[HSE06] Ni-Al compound NiAl₂ (P-62m, no. 189): calculated band gap = 0.00 eV
[evGW0@r2SCAN] MgCdHg2Se4 (I-42m), -0.8% uniaxial strain along [100]: calculated band gap = 0.98 eV
[HSE06] zinc gallium sulfide Zn₂Ga₂S₅ (P6₃/mmc, no. 194): calculated band gap = 1.98 eV
[HSE06] nickel palladium plutonium oxide NiPdPuO₆ (P-31c, no. 163): calculated band gap = 1.99 eV
[HISS] platinum silver silicide Pt₅AgSi (P4/mmm, no. 123): calculated band gap = 0.00 eV
[r2SCAN] BaZrP₂O₈ (P-3m1, no. 164): calculated band gap = 4.55 eV
[r2SCAN+U] Ni₅Ba₄Si₄O₂₀ (C2/m, no. 12): calculated band gap = 1.46 eV
[WC] tetragonal indium monotelluride: calculated band gap = 0.00 eV [lab value: band gap 0.22 eV (polycrystal, optical absorption)]
[GFN1-xTB (tight binding)] InB4N5 (Imm2), at 4.5 GPa (remark: doubtful: it relaxed to a cell whose proportions differ from the given one's by over 8%): calculated band gap = 0.06 eV
[HSE06] Fe₃OF₅ (P1, no. 1): calculated band gap = 1.51 eV
[PBEsol+SOC] ReNCl (P4/nmm, no. 129) (remark: doubtful): calculated band gap = 0.00 eV
[HSE06] strontium ruthenium fluoride SrRuF₆ (P-1, no. 2): calculated band gap = 2.57 eV